| crystal | space group | system | theory | remark | result | lab value |
|---|---|---|---|---|---|---|
| Ca$_{3}$Ni$_{4}$Si$_{4}$ | Immm | - | r2SCAN meta-GGA | - | electron occupation of the 3d subshell per nickel atom 9.0; occupied Ni 3d band center relative to the Fermi level -2.06 eV; electron occupation of the 3p subshell per silicon atom 3.4; occupied Si 3p band center relative to the Fermi level -2.99 eV | - |
| C$_{8}$H$_{8}$BrN$_{3}$O$_{2}$S | P$\bar{1}$ | - | r2SCAN+rVV10 | - | atomic volume 11.0 Å³ per atom | volume = 11.59 Å³/atom (292 K, diffraction) |
| NiZrGeAs | P4/nmm | at 4 GPa | DFT-LDA | - | theoretical VBM–CBM gap 0.00 eV | - |
| SrGeO$_{3}$ | P$\bar{1}$ | $\mathrm{O_{i}}$, at the defect's most favorable μ limit | r2SCAN with HSE06 band edges | - | formation energy with the Fermi level at midgap 2.14 eV | - |
| CrB$_{2}$ | P6$_{3}$/mmc | - | r2SCAN meta-GGA | metallic, and in good metals electrons carry most of the heat | bulk-to-shear modulus ratio 1.13; P-wave velocity V$_{P}$ 10.9 km s⁻¹; transverse sound velocity 6.92 km s⁻¹; mean acoustic wave velocity 7.61 km s⁻¹; Debye temperature 1144 K; κ$_{ph}$,min 3.5 W/m·K | CrB2 (P6/mmm): Debye temperature = 690 K (calorimetric, corrected for antiferromagnetic magnon contribution, low-temperature heat capacity) |
| Ca$_{2}$RhO$_{4}$ | I4$_{1}$/acd | - | r2SCAN meta-GGA | - | charge-current spin polarization P$_{j}$ -100 % | - |
| P6/mmm YSi2(10-10) on Pnma CaSnO3(010) | - | - | r2SCAN+rVV10 | this method failed a lab check: work of separation | W$_{sep}$ 2.05 J/m² | - |
| epsilon-Bi$_{2}$O$_{3}$ | - | $\mathrm{Eu_{Bi}}$, at the defect's most favorable μ limit | r2SCAN with HSE06 band edges | - | ΔE$_{f}$(q = +2) with the Fermi energy at the VBM 1.43 eV; ΔE$_{f}$(q = +1) with the Fermi energy at the VBM 1.29 eV; ΔE$_{f}$(q = 0) with the Fermi energy at the VBM 1.23 eV; ΔE$_{f}$(q = -1) with the Fermi energy at the VBM 3.52 eV; ΔE$_{f}$(q = -2) with the Fermi energy at the VBM 7.18 eV | - |
| CaSiTeO$_{6}$ | P$\bar{6}$c2 | - | MACE-MPA-0 (machine-learned potential) | - | elastic constant C$_{44}$ 27.14 GPa; isotropic Poisson ratio (VRH) 0.304; v$_{L}$ (polycrystal) 6.513 km s⁻¹; shear sound speed (polycrystalline) 3.458 km s⁻¹; Debye temperature Θ$_{D}$ from the average sound velocity 496.6 K | - |
| Hf$_{2}$MoIr | Fm$\bar{3}$m | - | r2SCAN meta-GGA | - | shear modulus G 88 GPa; Young's modulus E 231 GPa | - |
| Rb$_{2}$Pu$_{3}$O$_{8}$(SeO$_{3}$)$_{2}$ | P$\bar{1}$ | - | r2SCAN+U | - | net magnetization 0.29 Bohr magnetons per atom | - |
| KTl$_{2}$V$_{3}$F$_{12}$ | R$\bar{3}$m | - | r2SCAN+U | - | net magnetization 0.25 T | - |
| Zn2TiO4 | P4322 | Al on Zn's site, site 4a at 0 0.24 0 | r2SCAN with HSE06 band edges | further charges may be stable | number of unpaired electrons (q = +1) 0.00; number of unpaired electrons (q = 0) 1 | - |
| Hf6Ti20FeC27 | Fm-3m | double counting: fixed, bands: r2scan, kelvin: 600 | r2SCAN+DMFT at 600 K with a fixed double counting, paramagnetic | - | PM-state E$_{gap}$ (DMFT) 0.0 eV; DMFT long-time local moment along one axis in the paramagnetic state, maximum over sites 1.07 Bohr magnetons; largest DMFT instantaneous local moment m$_{inst}$ along the spin quantisation axis 1.91 Bohr magnetons | - |
| Cs2RbSiF7 | Cmmm | - | r2SCAN+SOC | - | valence-band spin splitting Δ$_{v}$ 0.00 meV; α (VB spin splitting) 0.00 eV Å; conduction-band spin splitting Δ$_{c}$ 0.00 meV; linear spin-splitting coefficient of the conduction band 0.00 eV Å | - |
| Bi$_{2}$AmO$_{4}$I | P4/mmm | - | r2SCAN meta-GGA | - | electron occupation of the 5f subshell per americium atom 6.3; normalized first moment of the occupied Am 5f projected density of states about the VBM -0.51 eV; electron occupation of the 2p subshell per oxygen atom 4.9; normalized first moment of the occupied O 2p projected density of states about the VBM -4.07 eV; electron occupation of the 5p subshell per iodine atom 5.4; normalized first moment of the occupied I 5p projected density of states about the VBM -2.88 eV | - |
| a-Si$_{0.457}$N$_{0.543}$:H (30 at.% H, density 2.261 g/cm³) | - | - | r2SCAN+rVV10 | a learned potential made the glass; this method failed its lab check; its conductivities tend to be low | thermal conductivity at 100 K from Allen-Feldman theory 0.337 W/m·K; thermal conductivity at 150 K from Allen-Feldman theory 0.508 W/m·K; thermal conductivity at 200 K from Allen-Feldman theory 0.637 W/m·K; thermal conductivity at 250 K from Allen-Feldman theory 0.736 W/m·K; thermal conductivity at 400 K from Allen-Feldman theory 0.921 W/m·K; thermal conductivity at 500 K from Allen-Feldman theory 0.988 W/m·K | - |
| Sr2CaSnTe4 | P2/m | (10-1) surface, ending in SrSnTe2 over SrCaTe2, from the bulk band edges | HSE06 hybrid DFT | - | surface ionization energy 4.94 eV | - |
| beta-NaFeO2-type LiGaSe$_{2}$ | - | - | BLYP | - | theoretical direct gap E$_{g}$^dir 1.81 eV | band gap = 3.34 eV (single crystal, 298 K) |
| Y4N2Te3 | P21/c | - | r2SCAN+rVV10 | - | E_above_hull 1 meV atom⁻¹; cohesive energy of the solid 5.67 eV atom⁻¹; calculated density 5.48 g/cm^3; spin-orbit-corrected formation energy per atom -1.838 eV atom⁻¹ | - |
| Fm$\bar{3}$m Ni (111)/C2/m In$_{2}$Si$_{2}$O$_{7}$ (010) stack | - | - | r2SCAN+rVV10 with HSE06 band edges | this method failed a lab check: a barrier's change between two metals on one substrate | electron injection barrier 1.42 eV; hole injection barrier 3.36 eV | - |
| Ag$_{3}$AuZn$_{2}$ | C2/m | - | r2SCAN meta-GGA | - | theoretical VBM–CBM gap 0.00 eV | - |
| Ba$_{3}$P$_{14}$ | P2$_{1}$/c | free carriers (electrons) | r2SCAN+SOC | - | thermopower at room temperature for a doping level of 1e+18 cm⁻³ -560 uV/K; thermopower at room temperature for a doping level of 1e+19 cm⁻³ -366 uV/K; thermopower at room temperature for a doping level of 1e+20 cm⁻³ -201 uV/K; thermopower at room temperature for a doping level of 1e+21 cm⁻³ -67 uV/K | - |
| Gd2MgIrO6 | P21/c | - | r2SCAN meta-GGA | Some of its fitted couplings may be false, so none of these values can be relied on | paramagnetic Curie–Weiss temperature -9.1 K | - |